DFT results

Task: estimate the r²SCAN+U result for V2FeCuO7 in C2.
Answer: shear modulus G 37.6 GPa, Young's modulus of elasticity 101 GPa, transverse contraction ratio 0.35, mass density 4.18 g/cc, incompressibility K 108 GPa and A^U 1.0

Q: What does r²SCAN give for Tc2VTi in Fm-3m?
A: The optical absorption per unit volume of a small spherical particle in water between 400 and 700 nm is 8.4 μm²/μm³ and the optical absorption per unit volume of a small spherical particle in water between 700 and 1350 nm is 3.8 μm²/μm³.

Task: estimate the r²SCAN result for BiSnSr4 in P4/mmm (remark: metallic, and in good metals electrons carry most of the heat).
Answer: B/G ratio 1.68, compressional wave velocity 3.30 km s⁻¹, transverse elastic wave velocity v_t 1.90 km s⁻¹, average sound velocity 2.11 km s⁻¹, T_D 180 K and κ_ph,min 0.33 W/m·K

Task: estimate the HSE result for CuTa2O6 in C2/m.
Answer: magnitude of the largest Cu magnetic moment within atomic spheres 0.77 μB

Q: What does RPBE give for the (100) face of A15 OsMo3 (slab: large)?
A: The RPBE adsorption energy of N is -1.70 eV, the RPBE adsorption energy of O is -1.34 eV and the DFT-RPBE ΔΔE_ads(N − O) is -0.36 eV.

Q: What does r²SCAN give for AgZn2GaS4 in Pmn21?
A: The average volume per atom is 20.6 Å³ per atom.

Task: estimate the r²SCAN result for Cs2GeF4 in P21/m.
Answer: nearest-neighbour Ge–F distance 1.82 Å and nearest-neighbour Cs–F distance 2.82 Å

Q: What does r²SCAN with HSE06 band edges give for a Vac_Zn center in AlGaZn3Se6 in R3?
A: The transition level (+2/0) above E_v is 0.01 eV, the transition level (+2/0) below E_c is 2.57 eV, the acceptor ionization energy (0/-1) is 0.74 eV, the acceptor level (0/-1) below E_c is 1.84 eV, the double acceptor level (-1/-2) above E_v is 1.47 eV and the double acceptor level (-1/-2) below E_c is 1.11 eV.

In experiments on unstrained Sn (I41/amd), the volume is 27.05 Å³/atom (diffraction).
Task: estimate the HSE result for Sn in Cmcm (-1.5% equibiaxial strain in (001)).
Answer: average volume per atom 37.1 Å³ per atom

Q: What does HSE give for the (100) face of In8Au in I4/mmm (9.8-Å-thick slab) (remark: doubtful: it includes the strain energy of another functional's geometry)?
A: The E_surf is 0.35 J/m^2.

Task: estimate the r²SCAN + spin-orbit coupling result for holes in AsTeSe2 in P1 (remark: The undoped crystal's own electrons and holes change the coefficient by 10 μV/K or more up to 10¹⁸ per cm³ at 900 K, and the second set's often at heavier doping and lower temperature too. Those values hang on the gap, and on giving electrons and holes the same relaxation time. r2SCAN usually makes a gap too narrow. HSE06 gives these bands a gap of 1.35 eV).
Answer: highest power factor normalised by the relaxation time at 300 K 5.4 ×10¹⁰ W/(m K² s), highest power factor normalised by the relaxation time at 600 K 13 ×10¹⁰ W/(m K² s) and highest power factor normalised by the relaxation time at 900 K 19 ×10¹⁰ W/(m K² s)

Task: estimate the HSE result for VMg2Tl3F9 in P-3m1.
Answer: magnitude of the largest V magnetic moment within atomic spheres 2.31 μB

Q: What does r²SCAN + spin-orbit coupling give for holes in BaBi4O6Br2 in I4/mmm (remark: The undoped crystal's own electrons and holes change the coefficient by 10 μV/K or more up to 10²¹ per cm³ at 300 K, up to 10²¹ at 600 K and up to 10²¹ at 900 K, and the second set's often at heavier doping and lower temperature too. Those values, of which some even have their sign reversed, hang on the overlap, and on giving electrons and holes the same relaxation time. r2SCAN can close a real gap)?
A: The thermopower S with 1e+18 carriers/cm³ at 300 K is -2 uV/K, the thermopower S with 1e+19 carriers/cm³ at 300 K is -2 uV/K, the thermopower S with 1e+20 carriers/cm³ at 300 K is -1 uV/K and the thermopower S with 1e+21 carriers/cm³ at 300 K is 7 uV/K.

Q: What does GGA-PBEsol give for Ga3InP3Sb in P3m1 (with the lattice vectors of InGa3As3Sb)?
A: The C44 is 29.80 GPa, the isotropic Poisson ratio (VRH) is 0.197, the speed of sound (longitudinal, polycrystalline) is 4.516 km s⁻¹, the polycrystalline transverse sound velocity is 2.774 km s⁻¹ and the Debye temperature from elastic wave velocities is 309.4 K.

Task: estimate the TASK result for TeBr3 in Cm (remark: doubtful).
Answer: electron band mass 2.00 m0

Task: estimate the r²SCAN+rVV10 result for Rb3Ge2I7 in I4/mmm.
Answer: heat of formation -1.00 eV per atom